First-principles data

Task: estimate the PBE+U result for orthorhombic SrMn2O4 (Ama2, orthorhombic).
Answer: maximum atomic magnetic moment μ_max 3.38 Bohr magnetons, magnetic polarization J 0.00 T and min(E_non-FM) − EFM -5 meV per magnetic atom

Q: What does r²SCAN+U give for SrFeO2Cl (Cmcm)?
A: The maximum atomic magnetic moment μ_max is 3.83 Bohr magnetons, the magnetic polarization J is 0.00 T and the min(E_non-FM) − EFM is -194.4 meV per magnetic atom.

Q: What does DFT (r2SCAN) give for NaCuFe2O4 (C2)?
A: The maximum atomic magnetic moment μ_max is 3.46 Bohr magnetons, the magnetic polarization J is 0.00 T and the min(E_non-FM) − EFM is -408 meV per magnetic atom.

Task: estimate the DFT (r2SCAN) result for orthorhombic ThFeCo2Ni2 (Cmmm, orthorhombic).
Answer: maximum atomic magnetic moment μ_max 2.83 Bohr magnetons, magnetic polarization J 0.00 T, absolute spin polarisation at the Fermi level 0.0 % and min(E_non-FM) − EFM -7.9 meV per magnetic atom

Q: What does DFT (r2SCAN) give for cubic MnInCl3 (Pm-3m, cubic)?
A: The maximum atomic magnetic moment μ_max is 4.37 Bohr magnetons, the magnetic polarization J is 0.00 T and the min(E_non-FM) − EFM is -74 meV per magnetic atom.

Task: estimate the r²SCAN+U result for cubic Cs2KMoF6 (Fm-3m, cubic) (remark: the magnetic order is undecided).
Answer: maximum atomic magnetic moment μ_max 1.75 Bohr magnetons, magnetic polarization J 0.18 T and min(E_non-FM) − EFM 0.0 meV per magnetic atom

Task: estimate the DFT (r2SCAN) result for AlB2-type MnB2.
Answer: maximum atomic magnetic moment μ_max 2.90 Bohr magnetons, magnetic polarization J 0.00 T, absolute spin polarisation at the Fermi level 0.0 % and min(E_non-FM) − EFM -212 meV per magnetic atom
As measured, MnB2 (P6/mmm) has an ordered moment of 2.6 μB (powder, for Mn, neutron diffraction) and a saturation moment per atom of 0.0833 μB (AlB2 type, bulk magnetic measurements).

Task: estimate the DFT (r2SCAN) result for tetragonal PaCo2Si2 (I4/mmm, tetragonal).
Answer: maximum atomic magnetic moment μ_max 0.92 Bohr magnetons, magnetic polarization J 0.19 T, absolute spin polarisation at the Fermi level 21 % and min(E_non-FM) − EFM 27.3 meV per magnetic atom

Q: What does DFT (r2SCAN) give for Fe3Ge (Pm-3m)?
A: The maximum atomic magnetic moment μ_max is 2.73 Bohr magnetons, the magnetic polarization J is 1.85 T, the absolute spin polarisation at the Fermi level is 19 % and the min(E_non-FM) − EFM is 157 meV per magnetic atom.
Measurements on it find an ordered moment of 2.2 μB (for Fe, magnetization and Mossbauer spectroscopy) and a saturation moment per atom of 1.65 μB (cubic).

Q: What does r²SCAN+U+rVV10 give for monoclinic NaMnF4 (C2/c, monoclinic)?
A: The maximum atomic magnetic moment μ_max is 3.24 Bohr magnetons, the magnetic polarization J is 0.00 T and the min(E_non-FM) − EFM is -1 meV per magnetic atom.
In experiments on NaMnF4 (P21/c), the ordered moment is 3.52 μB (for Mn, 4 K, neutron powder diffraction).

Task: estimate the r²SCAN+U result for CaLaCoAlO6 (R3).
Answer: maximum atomic magnetic moment μ_max 0.96 Bohr magnetons, magnetic polarization J 0.00 T and min(E_non-FM) − EFM -2 meV per magnetic atom

Q: What does DFT-PBE give for tetragonal Ni2O(PO4) (I41/amd, tetragonal)?
A: The maximum atomic magnetic moment μ_max is 1.25 Bohr magnetons, the magnetic polarization J is 0.00 T, the absolute spin polarisation at the Fermi level is 0.0 % and the min(E_non-FM) − EFM is -25 meV per magnetic atom.